1. RhTl2Li3O6 (space group #12): HSE computed least direct gap 2.02 eV, computed band gap with spin-orbit coupling 1.72 eV, computed least direct gap with spin-orbit coupling 2.02 eV
2. NaTl2VCl6 (space group C2/m): r2SCAN+U+rVV10 volume 26.9 Å³/atom
3. Pnma GeSe(100) grown on P21/c La2SiO5(100): r2SCAN+rVV10 work of separation 0.65 J/m², shortest distance across 1.92 Å, interface dipole 1.71 eV
4. P-6m2 GaSe(0001) on P63/mmc InGaO3(0001): r2SCAN+rVV10 work of separation 0.260 J/m², shortest distance across 3.18 Å, interface dipole -0.302 eV
5. RbMn(CN)3 (space group P21/c), Mn 2p core level, reference: ferromagnetic MnP, in space group 62: r²SCAN initial state part of the shift -0.97 eV
6. TiP-type HfAs (space group #194), conduction electrons: HSE06 + spin-orbit coupling Seebeck coefficient at 300 K (doping 1e+18 per cm³) -21 μV/K, Seebeck coefficient at 300 K (doping 1e+19 per cm³) -21 μV/K, Seebeck coefficient at 300 K (doping 1e+20 per cm³) -22 μV/K, Seebeck coefficient at 300 K (doping 1e+21 per cm³) -19 μV/K
7. UCuF6 (space group #148): r2SCAN+rVV10 shear modulus 12 GPa, Young's modulus 30 GPa
8. MgLuRbSe3 (space group #63): r2SCAN+rVV10 shifted to the HSE06 gap refractive index at long wavelengths 2.21, electronic permittivity 4.87, refractive index at 589 nm 2.32, birefringence at long wavelengths 0.098, birefringence at 589 nm 0.131, Abbe number 15
9. ScRbI4 (space group #15): r2SCAN+rVV10 nearest neighbours (Sc–I) 2.81 Å, nearest neighbours (Rb–I) 3.55 Å
10. PdBa2O2F2 (space group #139): HSE effective density of valence states at 300 K 5.2e+20 per cm³
11. Mn3Ni4Ga (space group I4/mmm): r²SCAN (remark: metallic, and in good metals electrons carry most of the heat) bulk over shear modulus 2.34, longitudinal sound speed 5.55 km/s, transverse sound speed 2.89 km/s, mean sound speed 3.24 km/s, Debye temperature 419 K, minimum lattice thermal conductivity 1.2 W/(m K)
12. Sr3Pt2 (space group R-3): r²SCAN mean interband ε2 from 800 to 2500 nm 27
13. Ni7Co2MoW2 (space group #12), (010) biaxial strain, ε = -4.5%: HSE density of states within about 0.4 eV of the Fermi level 0.605 states/eV per atom
14. Zn2TeSe (space group P-4m2), Te on Zn's site: r2SCAN+rVV10 with HSE06 band edges transition level above valence band (+2/+1) 0.15 eV, transition level below conduction band (+2/+1) 1.84 eV, transition level above valence band (+1/0) 0.57 eV, transition level below conduction band (+1/0) 1.42 eV, transition level above valence band (0/-1) 1.45 eV, transition level below conduction band (0/-1) 0.53 eV
15. C6H10CdCl4N2 (space group #14), valence-band holes: HSE06 + spin-orbit coupling highest power factor over relaxation time (with a coefficient of at least 100 microvolt per K, 300 K) 6.2 ×10¹⁰ W/(m K² s)
16. Zr(H2PO4)(PO4)·2H2O (space group #4): r2SCAN and r2SCAN+rVV10 electronic permittivity 2.50, ionic permittivity 4.65, refractive index 1.58, birefringence 0.061, reflectance below the gap 0.051, electronic polarisability 17.0 Å³ per formula unit
17. R-3m RbNdO2(10-14) grown on I-42d CuInS2(110): r2SCAN+rVV10 work of separation 0.709 J/m², shortest distance across 2.05 Å, interface dipole -1.81 eV
18. B1 terbium monotelluride: r2SCAN+rVV10 (remark: 4f levels left out) computed band gap 0.00 eV
19. BiBa4Se2 (space group #141), Y-on-Ba substitution, 1/16 substitution: TM density of states within about 0.4 eV of the Fermi level 0.697 states/eV per atom
20. Li2CdGeS4 (space group Pmn21): r²SCAN elastic constant (C44) 15.3 GPa, elastic constant (C55) 16.4 GPa, elastic constant (C66) 15.4 GPa
21. quartz (silicon dioxide) (space group #154), Hf-on-Si substitution complexed with a S-on-O substitution: r²SCAN metastable transition level above valence band (0/-1) 6.34 eV
22. SnBa2OF6 (space group #9): r²SCAN mean on site force constant (Ba) 97 N/m, mean on site force constant (Sn) 534 N/m, mean on site force constant (O) 263 N/m, mean on site force constant (F) 89 N/m
23. HfTeHBr (space group R3m): MACE-MPA-0+D3(BJ) (machine-learned potential) bulk modulus 51 GPa
24. Li2Ga (space group Cmcm), -2% uniaxial strain along [010]: r²SCAN lattice constant a 4.535 Å, lattice constant b 9.194 Å, lattice constant c 4.335 Å, density 3.072 g/cm³, mean distance to the nearest neighbour 2.626 Å, shortest distance from Ga to its first shell of neighbours 2.588 Å; vs lab value: Li2Ga (Cmcm): a = 4.562, b = 9.542, c = 4.364 Å (diffraction, on the paper's own axes)